1. Zr3NiIr2InGa2 [Amm2]: DFT-r2SCAN quadrupole coupling size (In) 145 MHz, highest NQR line (In) 23.1 MHz, field gradient Vzz (Ga) 3.43 ×10²¹ V/m², field gradient's asymmetry (Ga) 0.59, quadrupole coupling size (Ga) 14.2 MHz, highest NQR line (Ga) 7.49 MHz
2. YSbOSe$_2$ [No. 129]: DFT-HSE06 computed band gap with spin-orbit coupling 0.14 eV
3. SrCuGaSi$_2$ [No. 119]: DFT-r2SCAN unscreened plasma energy of free electrons 3.78 eV, least unscreened plasma energy over polarisations 3.18 eV, lowest plasmon 14.24 eV, sunlight absorbed by an opaque piece 46 %, daylight through a 10 nm film 19 %, width of hyperbolic range 0.05 eV
4. Sr$_7$CaCo$_4$Fe$_4$O$_{24}$ [No. 160]: r²SCAN+U log moment slope with log volume 0.30, hydrostatic bulk modulus 162 GPa
5. Fe2Co [Cmmm]: DFT-r2SCAN (remark: without LO-TO splitting) highest zone-center phonon frequency 319 cm-1
6. C$_{13}$H$_{14}$CoN$_2$O$_8$S$_2$ [No. 2]: r²SCAN+rVV10 energy above hull 203 meV/atom, cohesive energy 4.89 eV/atom, density 1.83 g/cm³
7. C$_{12}$H$_{10}$Br$_4$ [No. 2]: r²SCAN+rVV10 volume 12.1 Å³/atom
8. Co$_3$Cr(PO$_4$)$_4$ [No. 6]: DFT-HSE06 computed band gap 2.38 eV
9. CsLiTiBr6 [P312]: r²SCAN+rVV10 volume 35.1 Å³/atom
10. cubic SrS(100) with a cubic ZnTe(100) overlayer: r²SCAN+rVV10 work of separation 0.69 J/m², shortest distance across 2.37 Å, interface dipole 1.62 eV
11. La$_2$MnRh$_4$Ge$_3$ [No. 115]: DFT-r2SCAN states at the Fermi level 0.57 per eV per atom
12. YNiB$_2$ [No. 38], ε_[100] = +2.25%, uniaxial: CHGNet 0.3.0 (machine-learned potential) volume 13.8 Å³/atom
13. Y$_2$NiRh$_4$B$_4$ [No. 69]: DFT-r2SCAN formation energy -0.72 eV/atom
14. SrLa$_2$TeO$_7$ [No. 14]: DFT-r2SCAN hole mass (at 13° from a) 4.8 m_e, hole mass (along b) 5.8 m_e, hole mass (at 13° from the normal to the ab plane) 6.6 m_e
15. Ba$_2$TlSbO$_6$ [No. 148]: DFT-r2SCAN mean electron effective mass 0.34 m_e
16. francisite-type BiCu$_3$O$_2$(SeO$_3$)$_2$I: r²SCAN+rVV10 formation energy -0.91 eV/atom
17. CsAuMgTe$_2$ [No. 67], biaxial ε$_∥$ = +3%, (010) plane: DFT-HSE06 lowest optical phonon at the zone centre (negative if imaginary) 20.70 cm⁻¹
18. Nb$_x$Ti$_{1-x}$NiP (x = 0.5) [No. 62], randomly mixed alloy: DFT-r2SCAN volume 12.6 Å³/atom
19. BaSrMnO4 [I4mm], Fe substituting for Mn, 1 in 4: DFT-PBEsol net spin moment of the cell 0.991 μB, largest spin moment on one atom 2.917 μB
20. YIr4B4 [P42/n], electrons: r²SCAN+SOC (remark: The undoped crystal's own electrons and holes change the coefficient by 10 μV/K or more up to 10²¹ per cm³ at 300 K, up to 10²¹ at 600 K and up to 10²¹ at 900 K, and the second set's often at heavier doping and lower temperature too. Those values, of which some even have their sign reversed, hang on the overlap, and on giving electrons and holes the same relaxation time. r2SCAN can close a real gap. HSE06 gives these bands no gap) Seebeck coefficient at 300 K (doping 1e+18 per cm³) 9 μV/K, Seebeck coefficient at 300 K (doping 1e+19 per cm³) 9 μV/K, Seebeck coefficient at 300 K (doping 1e+20 per cm³) 10 μV/K, Seebeck coefficient at 300 K (doping 1e+21 per cm³) 10 μV/K
21. C$_{10}$H$_6$Br$_2$O [No. 19]: r²SCAN+rVV10 nearest neighbours (H–O) 0.98 Å, nearest neighbours (C–H) 1.08 Å, nearest neighbours (C–O) 1.35 Å, nearest neighbours (C–C) 1.37 Å, nearest neighbours (C–Br) 1.89 Å
22. KZnAs [No. 194], positive charge carriers (holes): r²SCAN+SOC (remark: The undoped crystal's own electrons and holes change the coefficient by 10 μV/K or more up to 10¹⁸ per cm³ at 900 K, and the second set's often at heavier doping and lower temperature too. Those values hang on the gap, and on giving electrons and holes the same relaxation time. r2SCAN usually makes a gap too narrow. HSE06 gives these bands a gap of 1.15 eV) highest power factor over relaxation time (with a coefficient of at least 100 microvolt per K, 300 K) 5.0 ×10¹⁰ W/(m K² s)
23. ScNbRu$_2$ [No. 51]: DFT-r2SCAN mean Bader charge (Sc) 1.52 e, mean Bader charge (Nb) 1.21 e, mean Bader charge (Ru) -1.37 e
24. CsU$_2$(PO$_4$)$_3$ [No. 14]: r²SCAN+U volume 17.0 Å³/atom; vs observed: volume = 16.63 Å³/atom (100 K, diffraction)